1. Fe2Ta4O13 (C2/c, no. 15): r²SCAN total magnetic moment per atom 0.00 μB/atom
2. Ba26MgO27 (Fm-3m): r2SCAN0 total magnetic moment per atom 0.00 μB/atom
3. RbSr2PuO5 (Immm, no. 71): r²SCAN total magnetic moment per atom 0.00 μB/atom
4. Y2GaSiI2 (P3m1, no. 156): r²SCAN total magnetic moment per atom 0.00 μB/atom
5. Ba2MnS3 (Pnma, no. 62): r2SCAN+rVV10 total magnetic moment per atom 0.00 μB/atom
6. MoP2 (Pa-3, no. 205): TPSS total magnetic moment per atom 0.74 μB/atom
7. Rh3Ni4, (001) film, ~12 Å thick ({100} of the parent cubic lattice), outermost Rh replaced by Ru: GGA-PBEsol (remark: doubtful) total magnetic moment per atom 0.34 μB/atom
8. CoGa(BO3)2 (R-3, no. 148): r2SCAN+U total magnetic moment per atom 0.00 μB/atom
9. ScTiSn (P4/nmm, no. 129): r²SCAN total magnetic moment per atom 0.00 μB/atom
10. Sc3GeO (Pm-3m, no. 221): r²SCAN total magnetic moment per atom 0.00 μB/atom
11. Na2Ce3Br8 (P1, no. 1): r2SCAN+U total magnetic moment per atom 0.46 μB/atom
12. La2Br5 (P2_1/m, no. 11): r2SCAN+rVV10 total magnetic moment per atom 0.00 μB/atom
13. CuSiO3 (Pmma, no. 51): r2SCAN+rVV10 total magnetic moment per atom 0.00 μB/atom
14. Fr2BiCu3F11 (Cm, no. 8): r2SCAN+U (remark: the magnetic order is undecided) total magnetic moment per atom 0.06 μB/atom
15. ZrV2O6 (P2_1/c, no. 14): r2SCAN+U+rVV10 total magnetic moment per atom 0.22 μB/atom
16. GdI2 (R3m, no. 160): r2SCAN+rVV10 total magnetic moment per atom 2.67 μB/atom [measured: GdI2 (P63/mmc): saturation moment per atom = 2.443 μB (powder, magnetisation)]